- AuSbTe (P21/c): r2SCAN+rVV10 enthalpy of formation -0.08 eV/atom
- YCuS2 (Pnma): GW (G0W0 from r2SCAN) spectral weight of the quasiparticle peak at the VBM 0.72, quasiparticle weight at the conduction band minimum 0.78
- GaAlN2 (Pmc21), interstitial H, in the growth that favours it most: r2SCAN with HSE06 band edges ΔH$_{f}$ (E$_{F}$ = E$_{VBM}$ + E$_{g}$/2) 2.13 eV
- LiGd$_{2}$RhO$_{6}$ (P2$_{1}$/c): HSE06 calculated bandgap energy 1.15 eV
- InGa$_{5}$ (Cmmm): r²SCAN ε′(633 nm) -56, imaginary part of the dielectric constant at a wavelength of 633 nm 22
- Sr$_{4}$SnO$_{6}$ (R-3c), V$_\text{Sr}^{×}$ center (6-fold site), 44-atom cell, from the pure elements: HSE06 (remark: doubtful: it includes the strain energy of another functional's geometry) defect formation enthalpy ΔH$_{f}$ 8.65 eV
- Hf$_{2}$TaV$_{3}$N$_{6}$ (R32): PBEsol wavenumber of the lowest-lying optical phonon at the Brillouin zone centre (negative if imaginary) 141.3 1/cm, phonon resistivity ρ$_{ph}$ perpendicular to c at room temperature 75.66 uOhm cm, phonon contribution to the c-axis resistivity at room temperature 43.48 uOhm cm, dimensionless electron–phonon coupling λ$_{el}$-ph 0.541, mean free path of electrons at room temperature 3.233 nm
- 6H-strontium manganese trioxide (P6$_{3}$/mmc): HSE06 ε$_{inf}$ 5.81, refraction index 2.41, optical anisotropy Δn 0.203, reflectivity below the band gap 0.171, electronic polarisability 8.38 Å³ per formula unit; vs experiment: SrMnO3 (cubic perovskite, Pm-3m): electronic permittivity = 7.6 (ceramic, 300 K, infrared reflectivity above the phonon frequencies)
- Ca$_{3}$La$_{2}$ (R-3m): r²SCAN bulk modulus 20 GPa
- C$_{5}$H$_{6}$F$_{6}$O$_{2}$ (P1): r2SCAN+rVV10 enthalpy of formation -1.03 eV/atom
- trigonal Nd$_{2}$O$_{2}$S(0001) with a cubic AgBr(100) overlayer, fit 2: r2SCAN+rVV10 W$_{sep}$ 0.558 J/m^2, shortest film–substrate distance 2.37 Å, interface dipole 0.708 eV
- Sr$_{2}$MgPt$_{3}$Ga$_{4}$ (P-4m2): r²SCAN ε$_{2}$^inter(0.5 eV) 74, ε$_{2}$^inter(0.75 eV) 44, ε$_{2}$^inter(1 eV) 36, ε$_{2}$^inter(1.25 eV) 23, ε$_{2}$^inter(1.5 eV) 18, ε$_{2}$^inter(2 eV) 13